Simulation summary

hexagonal Pt<sub>3</sub>BiO<sub>8</sub> (space group P6<sub>3</sub>mc)
functional: r2SCAN meta-GGA
elastic constant C<sub>11</sub>: 233 GPa
elastic constant C<sub>12</sub>: 118 GPa
elastic constant C<sub>13</sub>: 71.7 GPa
elastic constant C<sub>33</sub>: 80.3 GPa
elastic constant C<sub>44</sub>: 32.8 GPa

tetragonal TiCu<sub>4</sub>S<sub>4</sub> (space group I-42m), electrons as charge carriers
functional: r²SCAN + spin-orbit coupling
(S²σ/τ)_max at T = 300 K: 12 ×10¹⁰ W/(m K² s)
(S²σ/τ)_max at T = 600 K: 26 ×10¹⁰ W/(m K² s)
(S²σ/τ)_max at T = 900 K: 38 ×10¹⁰ W/(m K² s)

rhombohedral Ag<sub>4</sub>Y<sub>3</sub>AsS<sub>8</sub> (space group R-3m)
functional: r2SCAN meta-GGA
electron effective mass m*: 0.27 mₑ

hexagonal SnPtY (space group P-62m)
functional: r2SCAN meta-GGA
Y 4d orbital occupancy per atom: 2.1
occupied Y 4d band centre relative to E<sub>F</sub>: -2.82 eV
Pt 5d orbital occupancy per atom: 9.0
occupied Pt 5d band centre relative to E<sub>F</sub>: -3.74 eV
Sn 5s orbital occupancy per atom: 1.3
occupied Sn 5s band centre relative to E<sub>F</sub>: -8.08 eV

orthorhombic WO<sub>3</sub> (space group Cmcm)
functional: r²SCAN + spin-orbit coupling
intrinsic Seebeck coefficient at 900 K: -592 μV/K

hexagonal Al<sub>2</sub>CuAgO<sub>4</sub> (space group P-6m2), electrons as charge carriers
functional: HSE06 + spin-orbit coupling
(S²σ/τ)_max at T = 300 K: 4.4 ×10¹⁰ W/(m K² s)
(S²σ/τ)_max at T = 600 K: 9.8 ×10¹⁰ W/(m K² s)
(S²σ/τ)_max at T = 900 K: 13 ×10¹⁰ W/(m K² s)

monoclinic ordered KIn<sub>0.5</sub>Ga<sub>0.5</sub>Te<sub>2</sub> (space group C2)
functional: PET-MAD-S 1.6 (machine-learned potential)
heat of formation: -0.85 eV per atom

ZrCu4 (space group I4/m)
functional: r2SCAN meta-GGA
Im ε<sub>inter</sub> at ħω = 3 eV: 13
Im ε<sub>inter</sub> at ħω = 5 eV: 11

tetragonal AcCmV<sub>2</sub>O<sub>8</sub> (space group I-4m2)
functional: r²SCAN shifted to the HSE06 gap
zero-frequency electronic refractive index: 2.00
ε<sub>∞</sub>: 4.01
n at 589 nm: 2.05
optical anisotropy Δn in the long-wavelength limit: 0.148
Δn at 589 nm: 0.160
Abbe value: 30

rhombohedral ZnSe (space group R3m), Zn-site Ag (AgZn) (site 1 of 3), 1 of 12 replaced
functional: r²SCAN+D4
substitution energy: 2.20 eV

rhombohedral ordered MgGa<sub>1.5</sub>Al<sub>0.5</sub>O<sub>4</sub> (space group R3m), -1.5% (0001) biaxial strain
functional: DFT (PBEsol)
E<sub>strain</sub>: 5.568 meV atom⁻¹
average in-plane stress (tensile positive): -5.990 GPa

Sr2CdAs2 (space group Cmc21), holes
functional: r²SCAN + spin-orbit coupling
remark: The undoped crystal's own electrons and holes change the coefficient by 10 μV/K or more up to 10¹⁸ per cm³ at 900 K, and the second set's often at heavier doping and lower temperature too. Those values hang on the gap, and on giving electrons and holes the same relaxation time. r2SCAN usually makes a gap too narrow. HSE06 gives these bands a gap of 1.19 eV
thermoelectric power at 600 K and a carrier density of 1e+18 cm⁻³: 540 μV/K
thermoelectric power at 600 K and a carrier density of 1e+19 cm⁻³: 346 μV/K
thermoelectric power at 600 K and a carrier density of 1e+20 cm⁻³: 179 μV/K
thermoelectric power at 600 K and a carrier density of 1e+21 cm⁻³: 75 μV/K

monoclinic NbTmO<sub>4</sub>, at 600 kelvin
functional: r2SCAN meta-GGA
phonon thermal conductivity: 2.8 W/mK
isotopically pure lattice thermal conductivity: 2.8 W/mK
lattice thermal conductivity at a grain size of 100 nm: 2.5 W/mK
lattice thermal diffusivity: 0.87 mm²/s
volumetric specific heat at constant volume: 3.22 MJ/(m³ K)
anharmonic linewidth/frequency (heat-capacity-weighted, %): 5.2

CsCl-type RhHf
functional: r2SCAN meta-GGA
average atomic basin volume of hafnium from Bader analysis: 13.3 Å3
average atomic basin volume of rhodium from Bader analysis: 21.2 Å3

FeNi3 (space group R-3m)
functional: r2SCAN meta-GGA
elastic constant C<sub>11</sub>: 364 GPa
elastic constant C<sub>12</sub>: 143 GPa
elastic constant C<sub>13</sub>: 109 GPa
elastic constant C<sub>33</sub>: 403 GPa
elastic constant C<sub>44</sub>: 70.2 GPa
elastic constant C<sub>14</sub>: 36.1 GPa

monoclinic BiSbSTe<sub>2</sub> (space group Cm)
functional: PET-OMAD-S+D3(BJ) (machine-learned potential)
lowest q = 0 optical phonon frequency ν<sub>opt</sub> (minus sign if imaginary): 37.66 cm-1

Ba3AlHO4 (space group Pnma)
functional: r2SCAN meta-GGA
hole effective mass along [010]: 2.8 mₑ
m<sub>h</sub>* (∥ c): 4.2 mₑ
effective mass of holes in the a direction: 5.0 mₑ

tetragonal NbZr<sub>2</sub>YO<sub>8</sub> (space group I-4)
functional: r²SCANh
calculated E<sub>gap</sub>: 4.77 eV

monoclinic HfYF<sub>7</sub> (space group P2<sub>1</sub>), p-type transport
functional: HSE06 + spin-orbit coupling
remark: The holes are so heavy that they may hop rather than move in bands, which the calculation assumes
(S²σ/τ)_max at T = 300 K: 3.5 ×10¹⁰ W/(m K² s)
(S²σ/τ)_max at T = 600 K: 3.3 ×10¹⁰ W/(m K² s)
(S²σ/τ)_max at T = 900 K: 3.9 ×10¹⁰ W/(m K² s)

orthorhombic InAg<sub>14</sub>Sb (space group Amm2)
functional: r2SCAN meta-GGA
density of states at the Fermi energy including spin-orbit interaction: 0.25 per eV per atom

tetragonal CuCo<sub>2</sub>Sc<sub>2</sub> (space group P4/mbm)
functional: r2SCAN meta-GGA
heat of formation: -0.11 eV per atom

monoclinic Y<sub>3</sub>NTe<sub>3</sub> (space group P2<sub>1</sub>/c)
functional: r²SCAN+rVV10
net magnetization: 0.00 μB/atom

diamond cubic Si, Zn at a substitutional site (ZnSi)
functional: r²SCAN with HSE06 band edges
remark: further charges may be stable
(0/−) acceptor level above the valence band: 0.45 eV
(0/−) acceptor level below the conduction band: 0.70 eV
(−/2−) double acceptor level above the valence band: 0.66 eV
(−/2−) double acceptor level below the conduction band: 0.49 eV
experiment: Si (Fd-3m): defect level above the valence band 0.55 eV (for Zn, 300 K, acceptor), defect level below the conduction band 0.55 eV (for Zn, acceptor, upper of two levels), defect level above the valence band 316 meV, or 0.316 eV (single crystal, for Zn, double acceptor, 0/- transition, thermal activation energy, capacitance and current transients), defect level below the conduction band 0.53 eV (for Zn, double acceptor, substitutional)

tetragonal ScBa<sub>2</sub>O<sub>3</sub>F (space group I4mm), electrons as charge carriers
functional: HSE06 + spin-orbit coupling
(S²σ/τ)_max at T = 300 K: 3.1 ×10¹⁰ W/(m K² s)
(S²σ/τ)_max at T = 600 K: 8.4 ×10¹⁰ W/(m K² s)
(S²σ/τ)_max at T = 900 K: 15 ×10¹⁰ W/(m K² s)

C6O3N6 (space group P63/m)
functional: r²SCAN+rVV10
energy above the convex hull: 507 meV atom⁻¹
atomization energy per atom: 5.50 eV per atom
volumetric mass density: 1.79 g/cc

triclinic Nb<sub>2</sub>Li<sub>8</sub>O<sub>9</sub> (space group P-1), O-site N (NO), crystallographic site 2i, (x, y, z) = (0.1, 0.38, 0.66)
functional: HSE06 hybrid DFT
remark: further charges may be stable
(3+/2+) triple donor level above the valence band: 1.12 eV
(3+/2+) triple donor level below the conduction band: 3.81 eV
(2+/−) transition level above the valence band: 1.98 eV
(2+/−) transition level below the conduction band: 2.96 eV

monoclinic WCrLaCaO<sub>6</sub> (space group Pc)
functional: r²SCAN+U shifted to the HSE06 gap
refractive index at 589 nm normal to the ab plane: 2.01
real part of the refractive index for E ∥ a at 589 nm: 2.23
index of refraction along b at a wavelength of 589 nm: 2.24

tetragonal ordered Ga<sub>0.2</sub>Al<sub>0.8</sub>P<sub>0.8</sub>As<sub>0.2</sub> (space group I-4)
functional: r2SCAN meta-GGA
mean atomic volume: 20.9 A^3/atom

hcp Au
functional: r2SCAN meta-GGA
mean atomic volume: 17.6 A^3/atom
experiment: volume 17.77 Å³/atom (diffraction)

monoclinic SnHf<sub>2</sub>Se<sub>5</sub>Te (space group Cm), freestanding sheet, 1L
functional: DFT-LDA
remark: doubtful
work function φ: 5.64 eV

orthorhombic AlHf<sub>3</sub>Sc<sub>2</sub> (space group Cmmm)
functional: r2SCAN meta-GGA
mean atomic volume: 21.4 A^3/atom

tetragonal Zn<sub>2</sub>Mg<sub>9</sub>La (space group I4<sub>1</sub>/amd)
functional: r2SCAN meta-GGA
σ<sub>abs</sub>/V for a small spherical nanoparticle in water at λ = 400–700 nm: 12 μm²/μm³
σ<sub>abs</sub>/V for a small spherical nanoparticle in water at λ = 700–1350 nm: 2.5 μm²/μm³